First-principles data

Boltzmann equation in PET-MAD, on a structure that the potential relaxed and DFT didn't predicts that Cd<sub>4</sub>SiAs<sub>4</sub> in P2<sub>1</sub>, No. 4 (temperature: 300) has a share of the lattice thermal conductivity that is tunnelling between modes at 300 K by the Boltzmann equation in a learned potential of 80.61 %, a share of the heat-carrying phonons' scattering that is by four-phonon collisions at 300 K by the Boltzmann equation in a learned potential of 19.7 %, a free path beyond which half of the heat is carried at 300 K by the Boltzmann equation in a learned potential of 1.9 nm, a lattice thermal conductivity along a at 300 K by the Boltzmann equation in a learned potential of 0.30 W/(m K), a lattice thermal conductivity along b at 300 K by the Boltzmann equation in a learned potential of 0.24 W/(m K) and a lattice thermal conductivity along c at 300 K by the Boltzmann equation in a learned potential of 0.29 W/(m K).

HSE gives the thallium cerium tin sulfide Tl<sub>3</sub>Ce<sub>3</sub>SnS<sub>8</sub> in R-3m, No. 166 a calculated least direct gap of 0.60 eV.

r²SCAN predicts that recoil-free γ-ray resonance absorption by tin-119 in ZrNiAl-type YbPdSn has an isomer shift against CaSnO3 or SnO2 (Sn) of 1.84 mm/s, a quadrupole splitting (Sn) of 0.88 mm/s, a field gradient Vzz (Sn) of -10.6 ×10²¹ V/m² and a field gradient's asymmetry (Sn) of 0.11.

Experimentally, ZrSiO4 (I41/a) has a density of 5.16 g/cm³ (reidite, scheelite type). r²SCAN gives reidite (ZrSiO<sub>4</sub>) a density of 5.15 g/cm³, an energy above competing phases of 69 meV/atom and a cohesive energy of 6.97 eV/atom.

HSE predicts that ZrAt<sub>2</sub>Cl in Cmcm, No. 63 has a calculated band gap with spin-orbit coupling of 0.00 eV.

r2SCAN+rVV10 gives Tl<sub>2</sub>ZnGeTe<sub>4</sub> in I-42m, No. 121 a nearest neighbours (Ge–Te) of 2.61 Å, a nearest neighbours (Zn–Te) of 2.68 Å and a nearest neighbours (Tl–Tl) of 3.41 Å.

r²SCAN predicts that Ti<sub>6</sub>CoRh intermetallic in I4/mmm, No. 139 has a shear modulus of 68.7 GPa, a Young's modulus of 177 GPa, a Poisson ratio of 0.29, a density of 6.00 g/cm³, a hydrostatic bulk modulus of 138 GPa and a universal anisotropy index of 0.40.

r2SCAN+rVV10 predicts that the rubidium lanthanum scandium selenide Rb<sub>2</sub>LaScSe<sub>4</sub> in P2/m, No. 10 has a field gradient Vzz (La) of 5.61 ×10²¹ V/m², a field gradient's asymmetry (La) of 0.78, a quadrupole coupling size (La) of 28.0 MHz, a highest NQR line (La) of 5.60 MHz, a field gradient Vzz (Sc) of 0.99 ×10²¹ V/m² and a field gradient's asymmetry (Sc) of 0.57.

r²SCAN gives FeNi<sub>2</sub>Au intermetallic in R-3m, No. 166 ((0001) plane strained biaxially by +0.75%) a volume of 13.1 Å³ per atom.

r2SCAN+rVV10 gives NaLi2TaSe4 in P-42m a shear modulus of 3.5 GPa, a Young's modulus of 9.5 GPa, a Poisson ratio of 0.34, a density of 3.27 g/cm³, a hydrostatic bulk modulus of 9.8 GPa and a universal anisotropy index of 15.

r²SCAN gives LaIr2Zn9 in I41/amd a permittivity at 633 nm (ε1) of -6.5 and a permittivity at 633 nm (ε2) of 19.

r2SCAN+rVV10 predicts that Ba<sub>6</sub>Bi<sub>2</sub>PTe in P2<sub>1</sub>/c, No. 14 has a net spin moment (with spin-orbit coupling) of 0.96 μB per formula unit.

r²SCAN predicts that the yttrium manganese germanide Y<sub>2</sub>MnGe<sub>2</sub> in C2/m, No. 12 has a mean Bader charge (Y) of 1.55 e, a mean Bader charge (Mn) of 0.10 e and a mean Bader charge (Ge) of -1.59 e.

HSE gives tetragonal GaAsS₄ in #82 a mean electron effective mass of 0.82 electron masses.

GGA-PBEsol predicts that TiIrCuIn intermetallic in F-43m, No. 216 has a calculated band gap of 0.00 eV.

GGA-PBEsol predicts that IrCu<sub>2</sub>Zn intermetallic in I4/mmm, No. 139 has a resistivity at 300 K of 10.8 μΩ cm.

r²SCAN gives a neutral F interstitial defect in Ge<sub>7</sub>S<sub>2</sub>Se<sub>3</sub>Te<sub>2</sub> in Cm, No. 8 (supercell of 42 atoms) a calculated gap between filled and empty levels of 0.000 eV.

r2SCAN+rVV10 predicts that a-(In<sub>2</sub>O<sub>3</sub>)<sub>0.429</sub>(ZnO)<sub>0.571</sub> (remark: a learned potential made the glass) has a Cahill-Pohl minimum thermal conductivity at 300 K of 0.90 W/(m K), a Cahill-Pohl minimum thermal conductivity at high temperature of 1.0 W/(m K), a longitudinal speed of sound of 5.04 km/s and a transverse speed of sound of 2.46 km/s.

r2SCAN and HSE06 predicts that Ca2LuRuO6 in P21/c has a strongest infrared line of 520 cm-1, a strongest infrared line's intensity of 1932 km/mol, a total infrared intensity of 12414 km/mol and a highest polar longitudinal frequency of 745 cm-1.

r2SCAN with HSE06 band edges predicts that a N-on-S substitution in copper beryllium tin sulfide Cu<sub>2</sub>BeSnS<sub>4</sub> in I-42m, No. 121 (in the growth regime where the defect forms most readily) has a formation energy with Fermi level in mid gap of 2.06 eV.

r2SCAN+rVV10 predicts that C14H8O2 in P21/c has an electron density of states mass of 9.5 m_e, an effective density of conduction states at 300 K of 7.3e+20 per cm³, a distance to the next conduction band of 0.00 eV, a hole mass of 8.2 m_e, a hole density of states mass of 7.6 m_e and an effective density of valence states at 300 K of 5.3e+20 per cm³.

r²SCAN gives La<sub>2</sub>Mg<sub>16</sub>In intermetallic in R3m, No. 160 a plasma frequency of 2.82 eV, a rms Fermi velocity of 5.07 ×10⁵ m/s, a resistivity times mean free path of 33.4 ×10⁻¹⁶ Ω m², a lowest plasma frequency of 2.75 eV, a highest plasma frequency of 2.95 eV and a resistivity times mean free path along best axis of 29.8 ×10⁻¹⁶ Ω m².

r²SCAN gives the yttrium scandium plutonium oxide YSc<sub>2</sub>PuO<sub>8</sub> in Cmmm, No. 65 a volume of 13.2 Å³ per atom.

r2SCAN+rVV10 gives a-(Ta<sub>2</sub>O<sub>5</sub>)<sub>0.418</sub>(TiO<sub>2</sub>)<sub>0.44</sub>(HfO<sub>2</sub>)<sub>0.142</sub> (remark: a learned potential made the glass) a density of 6.831 g/cm³, a Young's modulus of 102.435 GPa, a mean coordination of the cations of 5.661, a mean bond length of 1.968 Å and a formation energy of -3.159 eV/atom.

r²SCAN predicts that Sc3Ni6In2 in Im-3m has a states at the Fermi level of 0.59 per eV per atom.

r2SCAN+U predicts that the barium chromium niobium oxide Ba<sub>2</sub>CrNbO<sub>6</sub> in P6<sub>3</sub>/mmc, No. 194 (evaluated at temperature T = 300 K) has a frequency below which heat is carried in 100 nm grains (50%) of 68 cm-1 and a frequency below which heat is carried in 100 nm grains (90%) of 298 cm-1.

r2SCAN+U predicts that the yttrium copper iron oxide Y<sub>2</sub>CuFeO<sub>6</sub> in P2<sub>1</sub>/c, No. 14 has an energy above hull of 8 meV/atom and a density of 5.93 g/cm³.

Experiment gives Nb12WO33 (C2) a highest zone-centre phonon of 992 cm⁻¹ (powder, Raman spectroscopy). r²SCAN predicts that monoclinic Nb<sub>12</sub>WO<sub>33</sub> (remark: without LO-TO splitting) has a highest zone-center phonon frequency of 1008 cm⁻¹.

r²SCAN gives the vanadium nickel silicide VNi<sub>9</sub>Si<sub>2</sub> in P4/mmm, No. 123 a field gradient Vzz (V) of 2.13 ×10²¹ V/m², a field gradient's asymmetry (V) of 0.00, a quadrupole coupling size (V) of 2.68 MHz, a highest NQR line (V) of 0.575 MHz, a field gradient Vzz (Si) of 0.11 ×10²¹ V/m² and a field gradient's asymmetry (Si) of 0.00.

r²SCAN gives the lanthanum palladium oxide La<sub>4</sub>Pd<sub>3</sub>O<sub>8</sub> in I4/mmm, No. 139 ((001) plane strained biaxially by +1.6%) a volume of 15.0 Å³ per atom.

As measured, MgMoN2 (P63/mmc) has a volume of 9.68 Å³/atom (298 K, diffraction). HSE predicts that the magnesium molybdenum nitride MgMoN<sub>2</sub> in P6<sub>3</sub>/mmc, No. 194 has a volume of 9.5 Å³ per atom.

r²SCAN predicts that Ti5TaRh4 in P4/mmm (remark: elastically unstable) has an elastic constant (C11) of 200 GPa, an elastic constant (C12) of 240 GPa, an elastic constant (C13) of 146 GPa, an elastic constant (C33) of 269 GPa, an elastic constant (C44) of 66.4 GPa and an elastic constant (C66) of 68.4 GPa.